r2SCAN predicts that zinc-blende ZnO has a V/N of 11.8 Å3/atom. Measurements on ZnO (P63mc) find a volume of 11.90 Å³/atom (293 K, diffraction). r2SCAN predicts that CsAuSb (space group C2/m) has a net spin moment of 0.00 Bohr magnetons per atom. r2SCAN gives the Sr2Pd6Sb (110) surface (space group C2/m) a work function φ of 2.93 eV. HSE06 predicts that zirconium titanate (ZrTiO4) (space group Pc) (-3.6% equibiaxial strain in (010)) has a theoretical energy band gap of 4.31 eV. Experimentally, unstrained ZrTiO4 (alloy, Pbcn) has a band gap of 3.65 eV (diffuse reflectance at room temperature). HSE06 gives Rb2OTe (space group P31m) a theoretical energy band gap of 3.24 eV. PBE+D3(BJ) predicts that a 2D sheet of LiSbSe2 (space group P4/nmm) (1-layer) has an energy of cleavage of 0.58 J m⁻². PBEsol predicts that cubic zinc monosulfide has a κ_l,avg (300 K) of 40.26 W m-1 K-1 and a mean κ_lat of the monoisotopic crystal at T = 300 K of 46.56 W m-1 K-1. When it is measured, the thermal conductivity is 0.27 W/(cm K) (cubic, 300 K). PET-OMAD-S (machine-learned potential) predicts that MoSb (space group P-6m2) has a V/N of 19.1 Å3/atom. PBE predicts that NaSbF6 (space group R-3) has a theoretical energy band gap of 4.99 eV. PBEsol gives Ru2Pt (space group P-3m1) a C13 of 159.5 GPa, a C33 of 586.6 GPa, a C44 of 141.8 GPa, a Poisson's ratio ν_H in the Hill approximation of 0.269, a polycrystalline longitudinal sound velocity of 5.880 km/s and an isotropic aggregate V_S of 3.305 km/s. r²SCAN+rVV10 gives K2Zn2TeS4 (space group C2/m) a theoretical minimum direct energy gap of 2.16 eV. mBJ gives YScGaN3 (space group P3m1) (biaxially strained by -2.25% in the (0001) plane, cell otherwise fixed) a m_e* of 0.44 m_e. PBE predicts that cubic dirubidium sulfide has a theoretical energy band gap of 1.97 eV. optB88-vdW gives Ba2N (space group R-3m) (+2% biaxial strain in the (0001) plane) a frequency of the lowest Γ-point optical mode (negative values denote imaginary frequencies) of 63.25 cm⁻¹. r2SCAN predicts that Sc2Ni6B (space group P4/mmm) has a crystallographic density D_x of 7.06 g/cm3, an E_hull (compound itself excluded from the hull) of 29 meV atom⁻¹, a cohesive energy of 5.14 eV atom⁻¹ and a total DOS at the Fermi energy of 0.78 per eV per atom. PBEsol with the coupling to phonons predicts that SrRhIr (space group Imma) has an electronic specific heat coefficient γ of 23.70 mJ/(mol K²). PBEsol predicts that fcc metallic silver (remark: doubtful) has an arithmetic mean of the Voigt and Reuss shear moduli of 35.59 GPa, a Young's modulus (Voigt–Reuss–Hill average) of 97.10 GPa, a C11 of 144.6 GPa, a Poisson's ratio ν_H in the Hill approximation of 0.364, a polycrystalline longitudinal sound velocity of 3.933 km/s and an isotropic aggregate V_S of 1.817 km/s. In the lab, it shows a shear modulus of 30.3 GPa (fcc), a Young's modulus of 80 GPa (bulk), a C11 of 124 GPa (single crystal, 300 K), a Poisson's ratio of 0.367 (isotropic), a longitudinal speed of sound of 3.6 km/s (approximate) and a transverse speed of sound of 1610 m/s (298 K). r²SCAN fit to orders, Monte Carlo predicts that CaCdCr4Te8 (space group F-43m) has a Curie temperature T_C by total-energy mapping of 241 K. r2SCAN gives KCdP (space group P63/mmc) a crystallographic density D_x of 3.64 g/cm3, an E_hull (compound itself excluded from the hull) of -91 meV atom⁻¹ and a cohesive energy of 2.25 eV atom⁻¹. PBEsol gives bcc elemental sodium a B_0 of 8 GPa. Measurements on it find a bulk modulus of 6.4 GPa (298 K). r2SCAN predicts that Mo2Ni3Si (space group R-3m) has a crystallographic density D_x of 9.12 g/cm3, an E_hull (compound itself excluded from the hull) of -60 meV atom⁻¹, a cohesive energy of 5.33 eV atom⁻¹ and a total DOS at the Fermi energy of 0.64 per eV per atom. PBE+D3(BJ) predicts that tin(II) oxide (SnO) (space group Pmn21) (remark: doubtful) has a lattice constant a of 3.358 Å, a unit cell dimension b of 5.724 Å and a c-axis length of 3.858 Å. r²SCAN+rVV10 gives MgCl2·2H2O (space group C2/m) a crystallographic density D_x of 1.99 g/cm3, an E_hull (compound itself excluded from the hull) of -5 meV atom⁻¹ and a cohesive energy of 3.68 eV atom⁻¹. PBEsol+DMFT at 600 K with a fixed double counting predicts that V6Ni16Si7 (space group Fm-3m) (double counting: fixed, kelvin: 600) has a percentage of magnetic-ion-derived states at the poorer edge of the DMFT gap E_g, reported as 0 if E_g is zero or set by a wide band of 0.0 %.